orthorhombic InS (Pnnm): theory against experiment

### Volume
| source | value | notes |
|---|---|---|
| PBE | 25 Å³/atom | calculated |
| PET-MAD-S 1.6+D3(BJ) (machine-learned potential) | 23.86 Å³/atom | calculated |
| PBEsol+D3 | 22.46 Å³/atom | calculated |
| PET-OMAD-S (machine-learned potential) | 23.06 Å³/atom | calculated |
| r2SCAN | 24.85 Å³/atom | calculated |
| r²SCAN+rVV10 | 23.67 Å³/atom | calculated |
| PET-MAD-S 1.6 (machine-learned potential) | 24.74 Å³/atom | calculated |
| MACE-MPA-0 (machine-learned potential) | 24.92 Å³/atom | calculated |
| vdW-DF3-opt2 | 23.55 Å³/atom | calculated |
| PBEsol | 23.07 Å³/atom | calculated |
| LDA | 22.18 Å³/atom | calculated |
| r²SCAN+U+rVV10 | 23.67 Å³/atom | calculated |
| rev-vdW-DF2 | 23.69 Å³/atom | calculated |
| MACE-MPA-0+D3(BJ) (machine-learned potential) | 23.39 Å³/atom | calculated |
| experiment | 23.29 Å³/atom | diffraction |

### Direct gap
| source | value | notes |
|---|---|---|
| MN12-SX | 2.14 eV | calculated |
| LDA | 1.42 eV | calculated |
| r2SCAN | 2.00 eV | calculated |
| PBE | 1.57 eV | calculated |
| vdW-DF3-opt2 | 1.42 eV | calculated |
| PBEsol0 | 2.79 eV | calculated |
| PBE0 | 2.96 eV | calculated |
| PBEsol | 1.47 eV | calculated |
| HSE06 | 2.42 eV | calculated |
| TASK | 2.51 eV | calculated |
| GW (G0W0 from PBE) | 2.21 eV | calculated |
| r²SCAN+D3(BJ) | 2.06 eV | calculated |
| mBJ | 2.29 eV | calculated |
| GW (G0W0 from PBEsol) | 2.18 eV | calculated |
| experiment | 2.58 eV | smallest direct gap, orthorhombic, single crystal, 10 K, optical absorption |
| experiment | 2.45 eV | smallest direct gap, single crystal, 290 K, electroreflectance |

### Entropy at 300 K
| source | value | notes |
|---|---|---|
| PBEsol | 71.12 J/(K mol InS) | calculated |
| PET-OMAD-S (machine-learned potential) | 71.12 J/(K mol InS) | calculated |
| experiment | 67 J/(mol K) | standard entropy, 298.15 K |